crystal  symmetry  theory  r2SCAN electronic dielectric constant  experimental value
delafossite CuAlO2  R-3m, No. 166  r2SCAN meta-GGA  5.25  electronic permittivity 3.6 (single crystal, along c, refractive index from interference fringes)
VSbO5  Cc, No. 9  r2SCAN meta-GGA  4.42  -
InGeO3  P-31m, No. 162  r2SCAN meta-GGA  3.85  -
NaH2As3O9  P-1, No. 2  r2SCAN meta-GGA  2.90  -
TlAg7Ga8O16  P1  r2SCAN meta-GGA  4.73  -
luzonite-type InGa3N4  -  r2SCAN meta-GGA  6.15  -
ZnBeSiO4  R3, No. 146  r2SCAN meta-GGA  2.88  -
SrBi4O8  P-1  r2SCAN meta-GGA  4.64  -
Ag2Ga2Te3S  C2  r2SCAN meta-GGA  9.03  -
Ba3P4  Fdd2, No. 43  r2SCAN meta-GGA  8.53  -
Ga2SiO5  P-1  r2SCAN meta-GGA  3.38  -
Ca3SiO5  P63mc, No. 186  r2SCAN meta-GGA  3.01  -